Computed values

AlB2N2P (space group I-4m2, No. 119) by PBEsol -> a-axis lattice constant 2.969 Å, c lattice constant 12.66 Å, mass density 3.200 g/cm³, mean distance to the closest neighbouring atom 1.766 Å, minimum first-shell distance around Al 1.866 Å, distance from aluminum to the furthest atom in its first coordination sphere 1.866 Å
Hf2NbCN2 (space group P3m1) by PBEsol -> a-axis lattice constant 3.184 Å, c lattice constant 7.758 Å, mass density 11.94 g/cm³, mean distance to the closest neighbouring atom 2.221 Å
zinc-blende ZnS (space group F-43m), at 1.5 GPa by PBEsol -> a-axis lattice constant 5.327 Å, mass density 4.282 g/cm³, mean distance to the closest neighbouring atom 2.306 Å, minimum first-shell distance around S 2.306 Å, distance from sulfur to the furthest atom in its first coordination sphere 2.306 Å, volume strain ε_V -1.793 %; vs measured: ZnS (sphalerite, F-43m) at ambient pressure: a = 5.4 Å; ZnS (α, cubic, F-43m) at ambient pressure: density = 4.09 g/cm³ (293 K)
γ-TiAl (space group P4/mmm), at 5 GPa by PBEsol -> a-axis lattice constant 2.759 Å, c lattice constant 3.989 Å, mass density 4.094 g/cm³, mean distance to the closest neighbouring atom 2.759 Å, minimum first-shell distance around Al 2.759 Å, distance from aluminum to the furthest atom in its first coordination sphere 2.790 Å; vs measured: TiAl (tetragonal P4/mmm): a = 2.826, c = 4.074 Å (phase in multiphase Dy-doped Ti-Al alloy, XRD Rietveld refinement); TiAl (γ, tetragonal, P4/mmm) at ambient pressure: density = 3.84 g/cm³
Pt2Al3 (space group P-3m1), +1% uniaxial strain along [0001] by PBEsol -> a-axis lattice constant 4.192 Å, c lattice constant 5.239 Å, mass density 9.812 g/cm³, mean distance to the closest neighbouring atom 2.528 Å, minimum first-shell distance around Pt 2.518 Å, distance from platinum to the furthest atom in its first coordination sphere 2.979 Å; vs measured: unstrained Pt2Al3 (hexagonal, P-3m1): a = 4.209 Å; unstrained Pt2Al3 (phase not stated): density = 9.862 g/cm³ (phase stable below 1794 K, X-ray)
CaMg2Sb2 (space group P-3m1, No. 164) by PBEsol -> a-axis lattice constant 4.642 Å, c lattice constant 7.463 Å, mass density 3.960 g/cm³, mean distance to the closest neighbouring atom 2.920 Å; vs measured: a = 4.66, c = 7.58 Å (Al2CaSi2 type, X-ray diffraction), density = 3.95 g/cm³ (Al2CaSi2 type, direct density measurement)
Ba2SrSn3O9 (space group P-3m1), Cl substituting for O (4-fold site), 1 in 18 by r2SCAN -> a-axis lattice constant 5.908 Å, c lattice constant 7.297 Å, avg. dopant–NN distance (2 neighbors) 2.533 Å, ΔV_atom/V_atom 6.180 %
SnHgSeTe (space group R3m, No. 160) by PBE+D3(BJ) -> a-axis lattice constant 4.353 Å, c lattice constant 23.89 Å, mass density 6.683 g/cm³, mean distance to the closest neighbouring atom 2.787 Å, average layer spacing d_avg 7.962 Å
simple cubic bismuth, starting from the Pm-3m structure by PBE -> a-axis lattice constant 3.278 Å, mass density 9.850 g/cm³, mean distance to the closest neighbouring atom 3.278 Å, smallest separation between any bismuth atom and another atom 3.278 Å; vs measured: Bi (R-3m): density = 9.78 g/cm³ (printed as specific gravity)
blue gold (AuIn2) by PBEsol -> a-axis lattice constant 6.544 Å, mass density 10.11 g/cm³, mean distance to the closest neighbouring atom 2.834 Å; vs measured: a = 6.519 Å (CaF2 type), density = 10.3 g/cm³
CsCl-type ruthenium monosilicide by PBEsol -> a-axis lattice constant 2.910 Å, mass density 8.707 g/cm³, mean distance to the closest neighbouring atom 2.520 Å; vs measured: a = 2.9 Å (α, CsCl type), density = 8.5 g/cm³ (β, B2)
HCdOCl (space group P63mc), -1.2% uniaxial strain along [11-20] by PBE -> a-axis lattice constant 3.733 Å, c lattice constant 10.73 Å, mass density 4.264 g/cm³, mean distance to the closest neighbouring atom 1.746 Å, minimum first-shell distance around Cl 2.721 Å, distance from chlorine to the furthest atom in its first coordination sphere 2.841 Å; vs measured: unstrained HCdOCl (HCdOCl type (C27), P63mc): a = 3.665 Å
CdZnO2 (space group P3m1, No. 156) by PBEsol -> a-axis lattice constant 3.379 Å, c lattice constant 5.637 Å, mass density 6.249 g/cm³, mean distance to the closest neighbouring atom 2.018 Å, average bond length from Cd to its 4 closest atoms 2.170 Å
LaAlGe (space group I41md), +3.6% biaxial strain in the (001) plane by PBEsol -> a-axis lattice constant 4.464 Å, c lattice constant 14.43 Å, mass density 5.507 g/cm³, mean distance to the closest neighbouring atom 2.715 Å, minimum first-shell distance around Al 2.452 Å, distance from aluminum to the furthest atom in its first coordination sphere 2.514 Å; vs measured: unstrained LaAlGe (LaPtSi-type tetragonal, I41md): a = 4.334, c = 14.81 Å (single crystal, 250 K, single-crystal x-ray diffraction)
anti-NiAs-type niobium nitride, (0001)-plane biaxial strain: -1% by PBEsol -> a-axis lattice constant 2.928 Å, c lattice constant 5.539 Å, mass density 8.632 g/cm³, mean distance to the closest neighbouring atom 2.185 Å, minimum first-shell distance around N 2.185 Å, distance from nitrogen to the furthest atom in its first coordination sphere 2.185 Å; vs measured: unstrained NbN (B1 (NaCl), Fm-3m): density = 8.43 g/cm³; unstrained NbN (δ', anti-NiAs type, P63/mmc): a = 2.968, c = 5.535 Å (nominal formula, NbNx)
SrGa2As2 (space group P2_1/c, No. 14) by PBEsol -> a-axis lattice constant 7.242 Å, unit-cell edge length b 9.720 Å, c lattice constant 7.454 Å, mass density 5.307 g/cm³, mean distance to the closest neighbouring atom 2.614 Å, cell angle beta (conventional cell) 116.0 degrees; vs measured: SrGa2As2 (monoclinic, P2/m): density = 5.175 g/cm³ (200 K, X-ray density)